Crystal & Space group & System & Theory & Computed band gap [eV] & expt. \\
\hline
TiMnSb & No. 129 & - & LDA (VWN) & 0.00 & - \\
Mg2AgZn2Hg & C2/m & +1.5% biaxial strain in the (001) plane & HSE & 0.00 & - \\
Na₃Sc₃PuS₈ & No. 166 & - & HSE & 1.97 & - \\
Na₂UTiO₆ & No. 14 & - & HSEsol & 3.79 & - \\
RuGa2 & Fddd & -2% biaxial strain in the (100) plane & r²SCAN & 0.45 & unstrained RuGa2 (Fddd): band gap = 0.36 eV (polycrystal, 95% dense, Arrhenius fit of resistivity above 500 K) \\
CaZrSb₂ & No. 160 & - & r²SCAN+rVV10 & 0.00 & - \\
RbAg₃Te₂ & No. 164 & (0001) in-plane biaxial strain of +1.6%, no out-of-plane cell relaxation & RS-DDH & 2.95 & - \\
ZrV₃O₈ & No. 7 & - & r²SCAN+U & 0.78 & - \\
YP5 & P21/m & (001) surface, 15.5 Å film & HSE & 0.00 & - \\
rhombohedral tungsten disulfide & - & 3 GPa & DD-r²SCANH & 1.29 & WS2 (3R, R3m) at ambient pressure: optical gap = 2.07 eV \\
Na₂Li₂SrP₂ & No. 166 & - & r²SCAN & 1.52 & - \\
LaCm₂N₃ & No. 12 & - & HSE & 0.00 & - \\
Cs₂RbLi₂Te₂ & No. 129 & - & r²SCAN+rVV10 & 0.00 & - \\
YIn₃AlN₅ & No. 44 & - & r²SCAN & 0.68 & - \\
C13H10ClN3OS & P-1 & - & HSE & 3.72 & - \\
Ca2IrB10 & Pbam & - & r²SCAN & 0.00 & - \\
Tl₂CdCoF₆ & No. 166 & - & HSE & 3.97 & - \\
AlSiCN & P3m1 & at 4 GPa & HSE & 4.46 & - \\
RbHgAuS2 & P2/c & - & HSE & 2.44 & - \\
WMoSe₂S₂ & No. 187 & - & HSE & 0.89 & WMoSe2S2 (alloy, P63/mmc): optical gap = 1.74 eV (nanostructure, UV-Vis absorbance) \\
CuGa₂AsSe₂ & No. 36 & - & r²SCAN & 0.38 & - \\
GeSi₇C₂ & No. 160 & 2 GPa & HSE & 0.00 & - \\
Ni2CrS4 & Imma & - & HSE & 0.00 & - \\
RbCu₂PuBr₆ & No. 148 & - & HSE & 2.89 & - \\